DFT results

## CoSc2S4 (Fd-3m)
r²SCAN results
ΔEf: -1.69 eV atom⁻¹

## ScRbPo2 (R-3m)
r2SCAN+rVV10 results
ΔEf: -1.20 eV atom⁻¹

## Sn2ClF5 (I4mm)
r²SCAN results
ΔEf: -2.31 eV atom⁻¹

## calcium cerium plutonium nitride Ca4Ce3PuN8 (R-3m)
r²SCAN results
ΔEf: -1.50 eV atom⁻¹

## BaCa2P2 (P-3m1)
r2SCAN+rVV10 results
ΔEf: -1.36 eV atom⁻¹

## ordered Cs0.4Na0.2Li0.4Br (C2/m)
PET-OMat-S+D3(BJ) (machine-learned potential) results
ΔEf: -1.91 eV atom⁻¹

## barium calcium copper silicide BaCaCuSi3 (Fmmm)
r²SCAN results
ΔEf: -0.51 eV atom⁻¹

## copper zinc tin sulfide Cu2ZnSnS4 (I-4)
BEEF-vdW results
ΔEf: -0.47 eV atom⁻¹
observed: formation enthalpy -468 kJ/mol (at 298 K, by reaction calorimetry from simple sulphides)